DFT results

- D019 Ni3In: r2SCAN meta-GGA energy above hull 51 meV/atom, states at Fermi level 0.65 per eV per atom, unenhanced Sommerfeld coefficient 6.12 mJ/(mol K²), density 9.52 g/cm³ [measured: Sommerfeld coefficient 51.6 mJ/(mol K²) (with the phonons' share taken from Ni₃Sn, at a low temperature, from the heat capacity, on a sintered polycrystal)]
- Sc3Ta2NbC6 (C2/m): PBEsol+DMFT electronic heat capacity coefficient γ 4.24 mJ/(mol K²)
- CoSb2 (I4/mcm): PBEsol+DMFT electronic heat capacity coefficient γ 8.916 mJ/(mol K²)
- La4IrSn3 (Pmm2): r2SCAN meta-GGA energy above hull 92 meV/atom, cohesive energy 4.90 eV/atom, states at Fermi level 0.80 per eV per atom, unenhanced Sommerfeld coefficient 15.04 mJ/(mol K²), density 7.57 g/cm³, formation energy with spin-orbit coupling -0.819 eV/atom
- Ag2HgSnTe4 (I-4): r2SCAN+rVV10, harmonic ratio of the lowest phonon gap's upper edge to its lower (1 if there is no gap) by r2SCAN 1.17, zero-point energy by r2SCAN 17.9 meV per atom, vibrational entropy at 298 K by r2SCAN 399.2 J/(mol K)
- Pb3Gd8O8 (C2/m): r2SCAN meta-GGA energy above hull 0.0 meV/atom, cohesive energy 6.16 eV/atom, states at Fermi level 0.05 per eV per atom, unenhanced Sommerfeld coefficient 2.5 mJ/(mol K²), density 8.79 g/cm³, formation energy with spin-orbit coupling -2.842 eV/atom
- ZrNb2W3 (P4/mmm): PBEsol+DMFT electronic heat capacity coefficient γ 14.184 mJ/(mol K²)
- a-Sb36Te31Se33: r2SCAN+rVV10 (remark: a learned potential made the glass) vibrational entropy at 300 K 5.76 k_B per atom, zero-point energy 19.2 meV/atom